DFT results

ZrNb2Al2 (P4/mbm) was studied in DFT (r2SCAN), where its free-carrier plasma energy without interband screening equals 4.11 eV, its lowest of the three principal unscreened plasma energies equals 2.84 eV, its lowest volume plasmon energy Ep equals 17.64 eV, its solar energy absorption of an opaque layer equals 47 %, its VLT (10 nm film) equals 25 % and its width of the hyperbolic region equals 0.00 eV. A neutral magnesium-site vacancy in MgIn3 (Pm-3m) (Mg-rich growth conditions) was studied in DFT (r2SCAN), where its formation energy before relaxation equals 0.32 eV. RuSbS (P21/c) (T/K = 600) was studied in DFT (r2SCAN), where its median mean free path of heat-carrying phonons equals 68 nm, its median group velocity of heat-carrying phonons equals 3.3 km/s and its median lifetime of the phonons responsible for heat conduction equals 20 ps. Within PBEsol+DMFT, FeGaO4 (I41md) is found to have a largest long-lived d-shell local moment in the paramagnetic state of 2.848 Bohr magnetons and an instantaneous d-shell moment (maximum over sites) of 3.116 Bohr magnetons. Within DFT (r2SCAN), Sc3Ni3Zn (Cmcm) is found to have an elastic modulus c11 of 168 GPa, an elastic modulus c12 of 86.1 GPa, an elastic modulus c13 of 94.7 GPa, an elastic modulus c22 of 153 GPa, an elastic modulus c23 of 93.3 GPa and an elastic modulus c33 of 139 GPa. FeO (P42/mmc) was studied in MS-B86bl (remark: not the ground state), where its atomic volume equals 10 Å³ per atom. In experiments on FeO (R-3m), the volume is 10.04 Å³/atom (12 K, diffraction). ordered SnTe0.8S0.2 (R3m) was studied in r2SCAN+rVV10, where its E_form equals -0.3 eV/atom. Within DFT (r2SCAN), Mg2Al3CrS8 (R-3m) is found to have a maximum phonon wavenumber of 464 1/cm, a maximum ωLO(Γ) of 460 1/cm, a centroid of the phonon DOS of 267 1/cm, a ΘD from the first moment of the phonon DOS of 512 K, a widest gap in the phonon density of states of 0 1/cm and a ZPVE of 49.6 meV/atom. Within PBE0, spinel CdFe2O4 is found to have an E_form of -1.6 eV/atom. When it is measured, the formation enthalpy is -1065 kJ/mol (298 K). Within hybrid DFT (HSE06), beryllium on the indium site complexed with an indium-site vacancy in InP (remark: Be_In–v_In(0) can rearrange into a lower defect; the host may rearrange around Be_In–v_In(0); Be_In–v_In can rearrange into a lower defect; v_In(0) can rearrange into a lower defect; the host may rearrange around v_In(0); v_In can rearrange into a lower defect) is found to have a pair binding energy ((Be_In-V_In)^{0} formed from Be_In^{-} + V_In^{0} + h⁺, > 0 is attractive) of 2.03 eV. Within r2SCAN+rVV10, Sc2Si2O7 (P21/c) is found to have an atomic volume of 11 Å³ per atom. Experiment gives Sc2Si2O7 (C2/m) a volume of 11.47 Å³/atom (diffraction). Ba2PbIrO6 (C2/m) was studied in r2SCAN shifted to the HSE06 gap, where its refractive index along a* (λ = 589 nm) equals 1.77, its refractive index nb at 589 nm equals 2.20 and its refractive index n in the crystallographic c direction at λ = 589 nm equals 2.43. Within r2SCAN+rVV10, Fm-3m Al(110) on F-43m ZnS(110) is found to have a d_min (film–substrate) of 2.31 Å and an interfacial dipole of -0.39 eV. One copper and one rhodium atom with their lattice sites swapped in tetragonal CuRh2O4 (charge: 0) was studied in DFT (r2SCAN), where its energy cost of swapping two nearby atoms equals 1.63 eV. MgMn3TiO8 (P1) was studied in r2SCAN+U shifted to the HSE06 gap, where its calculated optical absorption onset relative to Eg equals 0.42 eV, its photon energy hν at the 10 per micron onset of direct absorption equals 3.82 eV, its coefficient of direct absorption for 589 nm light equals 0.00 per μm and its limiting efficiency of a 0.5-micrometre-thick solar cell based on the direct absorption spectrum equals 7.7 %. Bi2Ge2Se5 (P-3m1) was studied in r2SCAN+rVV10, where its shortest Ge–Se distance equals 2.81 Å and its shortest Bi–Se distance equals 2.84 Å.